Calculated properties

[r2SCAN+D4] zircon-type LuPO4 (I41/amd): elastic stiffness coefficient c33 = 402 GPa, elastic stiffness coefficient c44 = 88.1 GPa, elastic stiffness coefficient c66 = 23.6 GPa [experimental value: C33 382 GPa (Brillouin scattering), C44 84.6 GPa (Brillouin scattering), C66 21.7 GPa (Brillouin scattering)]
[vdW-DF2] rock salt barium sulphide: elastic stiffness coefficient c33 = 88.6 GPa, elastic stiffness coefficient c44 = 18.5 GPa, elastic stiffness coefficient c66 = 18.5 GPa
[DFT (PBEsol)] InB3P3Sb (R3m): elastic stiffness coefficient c33 = 255.5 GPa, elastic stiffness coefficient c44 = 36.81 GPa, Poisson's ratio (Voigt–Reuss–Hill average) = 0.288, estimated Vickers hardness (empirical correlation) = 7.507 GPa, polycrystalline longitudinal elastic wave velocity v_l = 5.974 km/s, speed of sound (shear waves, polycrystal) = 3.258 km/s
[DFT (PBEsol)] CsRbWO4 (I-4): elastic stiffness coefficient c33 = 16.70 GPa, elastic stiffness coefficient c44 = 1.55 GPa, Poisson's ratio (Voigt–Reuss–Hill average) = 0.429, polycrystalline longitudinal elastic wave velocity v_l = 2.328 km/s, speed of sound (shear waves, polycrystal) = 0.821 km/s, Debye temperature from elastic constants = 89.01 K
[DFT-LDA] RbAgSiF6 (P312): elastic stiffness coefficient c33 = 25.12 GPa, elastic stiffness coefficient c44 = 17.44 GPa, Poisson's ratio (Voigt–Reuss–Hill average) = 0.414, polycrystalline longitudinal elastic wave velocity v_l = 3.307 km/s, speed of sound (shear waves, polycrystal) = 1.264 km/s, Debye temperature from elastic constants = 171.2 K
[DFT (PBEsol)] NbRhAl2 (P4/mmm): elastic stiffness coefficient c33 = 230.1 GPa, elastic stiffness coefficient c44 = 126.8 GPa, intraband plasma frequency ω_p (isotropic average) = 4.806 eV, ω_p (basal plane) = 5.018 eV, c-axis unscreened plasma energy = 4.349 eV, directionally averaged resistivity–mean free path product = 13.52 10⁻¹⁶ Ω m²
[BEEF-vdW] α-aluminium oxide: elastic stiffness coefficient c33 = 457 GPa, elastic stiffness coefficient c44 = 129 GPa, elastic stiffness coefficient c66 = 152 GPa [experimental value: C33 501 GPa (corundum, 298 K), C44 147 GPa (corundum, single crystal, adiabatic), C66 167 GPa (trigonal, single crystal)]
[B3LYP] calcium metagermanate perovskite (Pnma): elastic stiffness coefficient c33 = 329 GPa, elastic stiffness coefficient c44 = 125 GPa, elastic stiffness coefficient c66 = 143 GPa